* kotulskite (PdTe) in P63/mmc: Eliashberg theory (on r2SCAN's linear response, with PBEsol's spin-orbit correction) Sommerfeld constant from r2SCAN with any spin-orbit coupling correction included 6.13 mJ/(mol K²), anisotropic Eliashberg Tc with the r2SCAN functional (incl. SOC correction, if any) 4.3 K, λ 0.81, isotropic Eliashberg Tc (r2SCAN, SOC-corrected where applicable) 4.1 K, superconducting gap variation across the Fermi surface (r2SCAN, SOC-corrected where applicable) 35 %, defect-free London length λL calculated with r2SCAN, including the spin-orbit correction if any 50 nm; vs observed: Sommerfeld coefficient 6.3 mJ/(mol K²) (below 10 K, from the heat capacity, on a polycrystal), electron–phonon coupling constant 0.7 (polycrystal, by McMillan's formula, McMillan formula from Tc and a Debye temperature of 200 K)
* α-Ta: Eliashberg theory (on r2SCAN's linear response, with PBEsol's spin-orbit correction) Sommerfeld constant from r2SCAN with any spin-orbit coupling correction included 5.96 mJ/(mol K²), anisotropic Eliashberg Tc with the r2SCAN functional (incl. SOC correction, if any) 8.9 K, λ 1.02, isotropic Eliashberg Tc (r2SCAN, SOC-corrected where applicable) 8.6 K, superconducting gap variation across the Fermi surface (r2SCAN, SOC-corrected where applicable) 27 %, defect-free London length λL calculated with r2SCAN, including the spin-orbit correction if any 32 nm; vs observed: Sommerfeld coefficient 6 mJ/(mol K²) (low-temperature limit), electron–phonon coupling constant 0.7 (empirical, from tunnelling and Tc data)
* D023 Al3Zr: r2SCAN with the coupling to phonons Sommerfeld constant from r2SCAN with any spin-orbit coupling correction included 2.65 mJ/(mol K²); vs observed: Sommerfeld coefficient 2.7 mJ/(mol K²) (tetragonal)
* AlB2-type ScB2: r2SCAN with the coupling to phonons Sommerfeld constant from r2SCAN with any spin-orbit coupling correction included 2.62 mJ/(mol K²); vs observed: Sommerfeld coefficient 2.199 mJ/(mol K²)
* fluorite-type CoSi2 in Fm-3m: r2SCAN with the coupling to phonons Sommerfeld constant from r2SCAN with any spin-orbit coupling correction included 3.15 mJ/(mol K²); vs observed: Sommerfeld coefficient 3.69 mJ/(mol K²) (low-temperature specific heat)
* Mo2B in Cmcm, spin-orbit: if heavy: r2SCAN with the coupling to phonons Sommerfeld constant from r2SCAN with any spin-orbit coupling correction included 3.67 mJ/(mol K²); vs observed: Mo2B (I4/mcm): Sommerfeld coefficient 8.52 mJ/(mol K²)